When Li$_3$CmTe$_3$ (space group R$\bar{3}$) is calculated with hybrid DFT (HSE06), the computed band gap E$_g$ is 2.60 eV. When O$_6$RbTe$_2$Y (space group Pnma) (using the r²SCAN-relaxed structure) is calculated with an optimally tuned hybrid with spin-orbit coupling, the computed band gap E$_g$ is 5.30 eV. In experiments on TaO2 (P42/mnm), the band gap is 0.3 eV (film, spectroscopic ellipsometry). We ran DFT-PBEsol on the (001) surface of TaO2 (space group P21/c) (10.1 Å film) and found that its computed band gap E$_g$ is 0.37 eV. When beta-O$_5$PV is calculated with hybrid DFT (HSE06), the computed band gap E$_g$ is 3.29 eV. We ran DFT (r2SCAN) on Br$_4$Np (space group I4$_1$/amd) (under biaxial strain of +1.5% in the (100) plane) and found that its computed band gap E$_g$ is 0.51 eV. When CsS$_2$Sm (space group R$\bar{3}$m) is calculated with hybrid DFT (HSE06) (remark: 4f levels left out), the computed band gap E$_g$ is 2.99 eV. When TiSiO4 (space group I41/amd) is calculated with hybrid DFT (HSE06), the computed band gap E$_g$ is 4.41 eV. When Hf3Ni8Cu (space group R3m) is calculated with DFT (r2SCAN), the computed band gap E$_g$ is 0.00 eV. We ran DFT (r2SCAN) on C$_6$N$_{12}$Na$_3$PbTi$_2$ (space group P$\bar{3}$1m) and found that its computed band gap E$_g$ is 0.20 eV. When C$_3$H$_{10}$Br$_3$NSn (space group P2$_1$) is calculated with r²SCAN+rVV10, the computed band gap E$_g$ is 2.81 eV. When MnO$_6$PdRu (space group C2/c) is calculated with hybrid DFT (HSE06), the computed band gap E$_g$ is 1.53 eV. When Mg$_2$O$_4$Ti (space group Imma) (at 12 GPa) is calculated with hybrid DFT (HSE06), the computed band gap E$_g$ is 5.23 eV. When InScTi$_2$ (space group Ama2) is calculated with DFT (r2SCAN), the computed band gap E$_g$ is 0.00 eV. When CdK$_4$O$_8$Pd$_3$ (space group C2/m) is calculated with hybrid DFT (HSE06), the computed band gap E$_g$ is 1.91 eV. We ran CAM-B3LYP on Be$_3$HgS$_4$ (space group P$\bar{4}$3m) and found that its computed band gap E$_g$ is 6.17 eV. We ran hybrid DFT (HSE06) on Bi$_2$Ca$_3$O (space group Cmcm) and found that its computed band gap E$_g$ is 0.00 eV. When ordered BeZn$_{0.5}$Cd$_{0.5}$Te$_2$ (space group Pm) is calculated with hybrid DFT (HSE06), the computed band gap E$_g$ is 2.50 eV. When PtS$_4$Sn (space group I4$_1$md) is calculated with DFT-PBEsol, the computed band gap E$_g$ is 0.00 eV. When Ag$_2$O$_2$Pb (space group C2/c) (under biaxial strain of +1.2% in the (010) plane) is calculated with hybrid DFT (HSE06), the computed band gap E$_g$ is 2.32 eV. When C$_{12}$H$_{15}$NO$_4$ (space group P$\bar{1}$) is calculated with hybrid DFT (HSE06), the computed band gap E$_g$ is 2.35 eV. We ran DFT (r2SCAN) on ordered Cu$_2$Sn$_{0.5}$Si$_{0.5}$Te$_3$ (space group Cm) and found that its computed band gap E$_g$ is 0.00 eV. We ran hybrid DFT (HSE06) on AgKPuS$_2$Se (space group P2$_1$/m) and found that its computed band gap E$_g$ is 0.37 eV. We ran HISS on AlB2-type ZrB2 (space group P6/mmm) and found that its computed band gap E$_g$ is 0.00 eV. We ran DFT-PBEsol on AuNbTa$_4$ (space group Amm2) and found that its computed band gap E$_g$ is 0.00 eV. When ordered PtAl$_{0.5}$Ga$_{0.5}$Ge (space group P$\bar{4}$m2) is calculated with DFT-PBEsol, the computed band gap E$_g$ is 0.00 eV. We ran hybrid DFT (HSE06) on MnCo2Ga3 (space group P4/mmm) (on the lattice of MnCo2Al3) and found that its computed band gap E$_g$ is 0.00 eV. In the lab, S2Sn (2H, P-3m1) shows a band gap of 2.2 eV (indirect). We ran SCAN+rVV10 on S$_2$Sn (space group Ibam) and found that its computed band gap E$_g$ is 2.37 eV. We ran DFT (r2SCAN) on ZnPtRh2O6 (space group Cmmm) and found that its computed band gap E$_g$ is 0.00 eV. We ran hybrid DFT (HSE06) on the (1 0 0) Co$_2$PtSi$_2$ surface (space group P4/mbm) (13.2 Å thin film) and found that its computed band gap E$_g$ is 0.00 eV. Experimentally, Ni2B (I4/mcm) has a band gap of 0 eV (metallic, no gap). We ran DFT (r2SCAN) on Ni2B (space group P-1) and found that its computed band gap E$_g$ is 0.00 eV. When Ga$_7$Ni$_{16}$Sc$_6$ (space group Fm$\bar{3}$m) is calculated with DFT (r2SCAN), the computed band gap E$_g$ is 0.00 eV. As measured, As2SeS2 (amorphous) has an optical gap of 1.79 eV (298 K, glass; edge at 15% transmission, 0.178 cm thick (absorption about 8 cm-1), optical transmission). When As2SeS2 (space group C2/m) is calculated with hybrid DFT (HSE06), the computed band gap E$_g$ is 1.42 eV.